First-principles data

Crystal; Space group; System; Theory; Result; expt.
Heusler GaHfNi₂; -; -; r2SCAN+D3; lattice constant a 5.995 Å; a = 6.045 Å (diffraction)
Nb; #229; V_Nb-mediated Mn_Nb diffusion, bcc; r2SCAN; "migration barrier (in all three dimensions) 0.79 eV; top of the highest hop in which the guest moves 0.79 eV; activation energy of diffusion 3.39 eV; vacancy formation energy 2.82 eV; solute-vacancy binding energy (positive if they attract) 0.22 eV"; -